When 27R-SiC (R3m) is calculated with r2SCAN, the peak center of the strongest Raman line is 787 cm⁻¹, the strongest Raman peak area as % of total spectral area is 35, the scattering efficiency of the strongest Raman-active phonon is 54 ×10⁻⁹ per cm per sr, the differential Raman cross section per unit volume summed over all lines is 160 ×10⁻⁹ per cm per sr and the mean ε∞ is 6.62. As measured, SiC (phase not stated) has an electronic permittivity of 6.5. When ZnBe2Te3 (#9) is calculated with r2SCAN, the peak center of the strongest Raman line is 137 cm⁻¹, the strongest Raman peak area as % of total spectral area is 23, the scattering efficiency of the strongest Raman-active phonon is 320 ×10⁻⁹ per cm per sr, the differential Raman cross section per unit volume summed over all lines is 1400 ×10⁻⁹ per cm per sr and the mean ε∞ is 7.22. We ran r2SCAN on CdGaPS (R3m) and found that its peak center of the strongest Raman line is 340 cm⁻¹, its strongest Raman peak area as % of total spectral area is 41, its scattering efficiency of the strongest Raman-active phonon is 280 ×10⁻⁹ per cm per sr, its differential Raman cross section per unit volume summed over all lines is 680 ×10⁻⁹ per cm per sr and its mean ε∞ is 7.48. We ran r2SCAN on Ruddlesden-Popper Sr2SnO4 (I4/mmm) and found that its peak center of the strongest Raman line is 583 cm⁻¹, its strongest Raman peak area as % of total spectral area is 82, its scattering efficiency of the strongest Raman-active phonon is 100 ×10⁻⁹ per cm per sr, its differential Raman cross section per unit volume summed over all lines is 120 ×10⁻⁹ per cm per sr and its mean ε∞ is 3.63. We ran r2SCAN on Li2CaHfF8 (#82) and found that its peak center of the strongest Raman line is 532 cm⁻¹, its strongest Raman peak area as % of total spectral area is 40, its scattering efficiency of the strongest Raman-active phonon is 13 ×10⁻⁹ per cm per sr, its differential Raman cross section per unit volume summed over all lines is 34 ×10⁻⁹ per cm per sr and its mean ε∞ is 2.24. We ran r²SCAN+rVV10 and r²SCAN on ordered Mg0.8Zn0.2Se (#160) and found that its peak center of the strongest Raman line is 55 cm⁻¹, its strongest Raman peak area as % of total spectral area is 32, its scattering efficiency of the strongest Raman-active phonon is 23 ×10⁻⁹ per cm per sr, its differential Raman cross section per unit volume summed over all lines is 70 ×10⁻⁹ per cm per sr and its mean ε∞ is 4.64. We ran r2SCAN on SrBi2O6 (P-31m) and found that its peak center of the strongest Raman line is 577 cm⁻¹, its strongest Raman peak area as % of total spectral area is 82, its scattering efficiency of the strongest Raman-active phonon is 910 ×10⁻⁹ per cm per sr, its differential Raman cross section per unit volume summed over all lines is 1100 ×10⁻⁹ per cm per sr and its mean ε∞ is 4.05. When defect chalcopyrite HgIn2Te4 is calculated with r²SCAN+rVV10 and r²SCAN, the peak center of the strongest Raman line is 99 cm⁻¹, the strongest Raman peak area as % of total spectral area is 63, the scattering efficiency of the strongest Raman-active phonon is 24000 ×10⁻⁹ per cm per sr, the differential Raman cross section per unit volume summed over all lines is 38000 ×10⁻⁹ per cm per sr and the mean ε∞ is 9.71. In experiments on HgIn2Te4 (defect stannite, I-42m), the electronic permittivity is 8.57 (single crystal, in the basal plane, 300 K, infrared reflectivity). We ran r2SCAN on Sr2Al2O5 (#46) and found that its peak center of the strongest Raman line is 503 cm⁻¹, its strongest Raman peak area as % of total spectral area is 31, its scattering efficiency of the strongest Raman-active phonon is 35 ×10⁻⁹ per cm per sr, its differential Raman cross section per unit volume summed over all lines is 110 ×10⁻⁹ per cm per sr and its mean ε∞ is 3.29. We ran r2SCAN on Lu7YO12 (#24) and found that its peak center of the strongest Raman line is 392 cm⁻¹, its strongest Raman peak area as % of total spectral area is 21, its scattering efficiency of the strongest Raman-active phonon is 33 ×10⁻⁹ per cm per sr, its differential Raman cross section per unit volume summed over all lines is 160 ×10⁻⁹ per cm per sr and its mean ε∞ is 3.86. When Ca2ZnAs2 (#36) is calculated with r2SCAN, the peak center of the strongest Raman line is 157 cm⁻¹, the strongest Raman peak area as % of total spectral area is 27, the scattering efficiency of the strongest Raman-active phonon is 900 ×10⁻⁹ per cm per sr, the differential Raman cross section per unit volume summed over all lines is 3400 ×10⁻⁹ per cm per sr and the mean ε∞ is 9.19. When La3ZnAlS7 (#173) is calculated with r2SCAN, the peak center of the strongest Raman line is 327 cm⁻¹, the strongest Raman peak area as % of total spectral area is 23, the scattering efficiency of the strongest Raman-active phonon is 330 ×10⁻⁹ per cm per sr, the differential Raman cross section per unit volume summed over all lines is 1500 ×10⁻⁹ per cm per sr and the mean ε∞ is 6.14. We ran r2SCAN on yttrium monoaluminate (#26) and found that its peak center of the strongest Raman line is 143 cm⁻¹, its strongest Raman peak area as % of total spectral area is 20, its scattering efficiency of the strongest Raman-active phonon is 16 ×10⁻⁹ per cm per sr, its differential Raman cross section per unit volume summed over all lines is 81 ×10⁻⁹ per cm per sr and its mean ε∞ is 3.70. When YAlO3 (orthorhombic distorted perovskite (Pbnm), Pnma) is measured, the electronic permittivity is 3.625 (single crystal, along b, 300 K, spectroscopic ellipsometry). We ran r2SCAN on MgZnGeO4 (#91) and found that its peak center of the strongest Raman line is 729 cm⁻¹, its strongest Raman peak area as % of total spectral area is 41, its scattering efficiency of the strongest Raman-active phonon is 45 ×10⁻⁹ per cm per sr, its differential Raman cross section per unit volume summed over all lines is 110 ×10⁻⁹ per cm per sr and its mean ε∞ is 3.55. We ran r2SCAN on CaAg2O4 (#88) and found that its peak center of the strongest Raman line is 472 cm⁻¹, its strongest Raman peak area as % of total spectral area is 64, its scattering efficiency of the strongest Raman-active phonon is 5800 ×10⁻⁹ per cm per sr, its differential Raman cross section per unit volume summed over all lines is 8900 ×10⁻⁹ per cm per sr and its mean ε∞ is 7.41. When RbTmS2 (#166) is calculated with r²SCAN+rVV10 and r²SCAN, the peak center of the strongest Raman line is 221 cm⁻¹ and the mean ε∞ is 4.48. When bismuth tellurium chloride (#186) is calculated with r²SCAN+rVV10 and r²SCAN, the peak center of the strongest Raman line is 103 cm⁻¹, the strongest Raman peak area as % of total spectral area is 42, the scattering efficiency of the strongest Raman-active phonon is 4900 ×10⁻⁹ per cm per sr, the differential Raman cross section per unit volume summed over all lines is 12000 ×10⁻⁹ per cm per sr and the mean ε∞ is 8.31. We ran r2SCAN on B-type dysprosium sesquioxide and found that its peak center of the strongest Raman line is 279 cm⁻¹ and its mean ε∞ is 4.09. Experiment gives Dy2O3 (Ia-3) an electronic permittivity of 3.42 (optical region, evaporated thin film). We ran r²SCAN+rVV10 and r²SCAN on Rb2Se3 (#36) and found that its peak center of the strongest Raman line is 246 cm⁻¹, its strongest Raman peak area as % of total spectral area is 44, its scattering efficiency of the strongest Raman-active phonon is 16000 ×10⁻⁹ per cm per sr, its differential Raman cross section per unit volume summed over all lines is 36000 ×10⁻⁹ per cm per sr and its mean ε∞ is 5.08. When BiAuS2 (#166) is calculated with r²SCAN+rVV10 and r²SCAN, the peak center of the strongest Raman line is 398 cm⁻¹, the strongest Raman peak area as % of total spectral area is 99, the scattering efficiency of the strongest Raman-active phonon is 5700 ×10⁻⁹ per cm per sr, the differential Raman cross section per unit volume summed over all lines is 5800 ×10⁻⁹ per cm per sr and the mean ε∞ is 8.83. We ran r²SCAN+rVV10 and r²SCAN on BaIn2Te4 (Cccm) and found that its peak center of the strongest Raman line is 131 cm⁻¹, its strongest Raman peak area as % of total spectral area is 53, its scattering efficiency of the strongest Raman-active phonon is 13000 ×10⁻⁹ per cm per sr, its differential Raman cross section per unit volume summed over all lines is 26000 ×10⁻⁹ per cm per sr and its mean ε∞ is 7.47. We ran r²SCAN+rVV10 and r²SCAN on SiS2 (P21/c) and found that its peak center of the strongest Raman line is 407 cm⁻¹, its strongest Raman peak area as % of total spectral area is 38, its scattering efficiency of the strongest Raman-active phonon is 620 ×10⁻⁹ per cm per sr, its differential Raman cross section per unit volume summed over all lines is 1600 ×10⁻⁹ per cm per sr and its mean ε∞ is 4.36. When PtIn6Ge2O9 (#225) is calculated with r2SCAN, the peak center of the strongest Raman line is 238 cm⁻¹, the strongest Raman peak area as % of total spectral area is 27, the scattering efficiency of the strongest Raman-active phonon is 340 ×10⁻⁹ per cm per sr, the differential Raman cross section per unit volume summed over all lines is 1300 ×10⁻⁹ per cm per sr and the mean ε∞ is 6.33. We ran r²SCAN+rVV10 and r²SCAN on BaCaCdSb2 (#36) and found that its peak center of the strongest Raman line is 53 cm⁻¹, its strongest Raman peak area as % of total spectral area is 21, its scattering efficiency of the strongest Raman-active phonon is 2200 ×10⁻⁹ per cm per sr, its differential Raman cross section per unit volume summed over all lines is 11000 ×10⁻⁹ per cm per sr and its mean ε∞ is 10.56. When Sm2SiO4Se (#57) is calculated with r2SCAN, the peak center of the strongest Raman line is 65 cm⁻¹ and the mean ε∞ is 4.85. When boron trisulfide (#14) is calculated with r²SCAN+rVV10 and r²SCAN, the peak center of the strongest Raman line is 72 cm⁻¹, the strongest Raman peak area as % of total spectral area is 19, the scattering efficiency of the strongest Raman-active phonon is 300 ×10⁻⁹ per cm per sr, the differential Raman cross section per unit volume summed over all lines is 1600 ×10⁻⁹ per cm per sr and the mean ε∞ is 4.45. We ran r²SCAN+rVV10 and r²SCAN on Pb9TiO11 (#75) and found that its peak center of the strongest Raman line is 145 cm⁻¹, its strongest Raman peak area as % of total spectral area is 44, its scattering efficiency of the strongest Raman-active phonon is 1300 ×10⁻⁹ per cm per sr, its differential Raman cross section per unit volume summed over all lines is 2900 ×10⁻⁹ per cm per sr and its mean ε∞ is 6.16. We ran r²SCAN+rVV10 and r²SCAN on NbN2F5 (Imm2) and found that its peak center of the strongest Raman line is 714 cm⁻¹, its strongest Raman peak area as % of total spectral area is 20, its scattering efficiency of the strongest Raman-active phonon is 42 ×10⁻⁹ per cm per sr, its differential Raman cross section per unit volume summed over all lines is 210 ×10⁻⁹ per cm per sr and its mean ε∞ is 2.08.